| compound | volume of the unit cell [Å³], lab-measured |
|---|---|
| Rb2Cd2S3O12 (P213, 76 atoms per cell, 293 K, diffraction) | 1122 |
| MgSb2O6 (P-31m, 9 atoms per cell, powder XRD) | 102.9 |
| PtSb (NiAs type (B8), P63/mmc, Z = 2) | 81.34 |
| V2Cd2O7 (P-1, 22 atoms per cell, 296 K, diffraction) | 281.5 |
| LuRhO3 (Pnma, 20 atoms per cell, synchrotron X-ray powder diffraction) | 220.8 |
| Ni (fcc, Fm-3m, 4 atoms per cell) | 43.95 |
| ZnAl2Se4 (defect chalcopyrite, I-4, 14 atoms per cell, 298 K) | 330.1 |
| CH2ON (P21/c, Z = 4, diffraction) | 186.1 |
| CsLi5MnP4O14 (Pbcn, Z = 4, 293 K, diffraction) | 1263 |
| TlPbI3 (Cmcm, 20 atoms per cell, 295 K, powder X-ray diffraction) | 812 |
| CaAg (Cmcm, Z = 4, diffraction) | 216.4 |
| Ba8Si46 (type-I clathrate, Pm-3n, Z = 1) | 1093 |
| UB12 (Fm-3m, 52 atoms per cell, diffraction) | 416.5 |
| Tl2Ba2CaCu2O8 (2212 layered perovskite, I4/mmm, 30 atoms per cell, main phase of sample with nominal composition Tl2Ba2Ca2Cu3O10+x, powder X-ray diffraction) | 434.3 |
| ZnSb2O6 (trirutile, P42/mnm, 18 atoms per cell) | 201.5 |
| Dy2Ge2O7 (Fd-3m, 88 atoms per cell, powder, X-ray diffraction) | 978.9 |
| FeGe2 (I4/mcm, 12 atoms per cell, 295 K) | 173 |
| HfTe2 (hexagonal, P-3m1, Z = 1) | 89.99 |
| PtSe2 (hexagonal, P-3m1, 3 atoms per cell) | 61.62 |
| C6H7NCl2 (P21/c, 64 atoms per cell, 133 K, diffraction) | 736.5 |
| TbTe (NaCl type, Fm-3m, Z = 4) | 227.1 |
| TiRh (P4/mmm, Z = 1, diffraction) | 29.91 |
| CeRhC2 (P43, 16 atoms per cell, diffraction) | 235 |
| YMnO3 (hexagonal, P63cm, 30 atoms per cell) | 372.2 |